First-principles data

With DFT-HSE06, we obtain for Na3Ca3P2Sb [P-62m] (remark: doubtful: it includes the strain energy of another functional's geometry) an enthalpy of formation of -0.83 eV atom⁻¹.
Calculations on Li4CdAl3 [P-4m2, #115] with DFT-r2SCAN yield an interband part of Im ε(ω) at a photon energy of 3 eV of 28 and an interband part of Im ε(ω) at a photon energy of 5 eV of 2.8.
Experiment gives ZnGeP2 (I-42d) a volume of 20.05 Å³/atom (diffraction). Calculations on chalcopyrite zinc germanium phosphide with revPBE yield a cell volume per atom of 20.9 Å³ per atom.
Calculations on Hf3PtCu2Zn3 [P31m, #157] with DFT-HSE06 yield a density of states within about 0.4 eV of the Fermi energy of 0.553 states/eV per atom.
With vdW-DF-C09, we obtain for ZrVS4 [P2/m, #10] a magnetic moment of 0.16 Bohr magnetons per atom.
With DFT-r2SCAN, we obtain for KDyMo2O8 [Pbcn, #60] a rigidity modulus of 18.5 GPa, a modulus of elasticity in tension of 47.4 GPa, a Poisson ratio of 0.28, a crystal density of 4.67 g/cm^3, a bulk modulus of 31.1 GPa and a universal elastic anisotropy index of 1.4.
With r²SCAN + SOC, we obtain for V6Mn5Ge [Immm, #71] a local orbital moment on Ge for spin quantisation along the a axis of -0.002 Bohr magnetons and a m_orb(Ge) for M ∥ b of -0.002 Bohr magnetons.
With DFT-PBEsol, we obtain for Sr2MnSO6 [Fm-3m, #225] (remark: not the ground state) a wavenumber of the lowest-lying optical phonon at the Brillouin zone centre (negative if imaginary) of 80.26 cm⁻¹.
Calculations on I41md TaAs(101) on P21/m Y2S3(10-1) with r²SCAN+rVV10 yield a minimum interfacial distance of 2.47 angstrom and an interfacial dipole of 0.23 eV.
Calculations on GeV3O9 [Cc, #9] with r²SCAN+U yield an enthalpy of formation of -2.19 eV atom⁻¹.
With r²SCAN+U, we obtain for FeTiNbO6 [P4_2nm, #102] a crystal density of 4.95 g/cm^3.
With DFT-r2SCAN, we obtain for Sc2InYN4 [P2/m, #10] a hole effective mass (harmonic mean over directions) of 0.443 mₑ.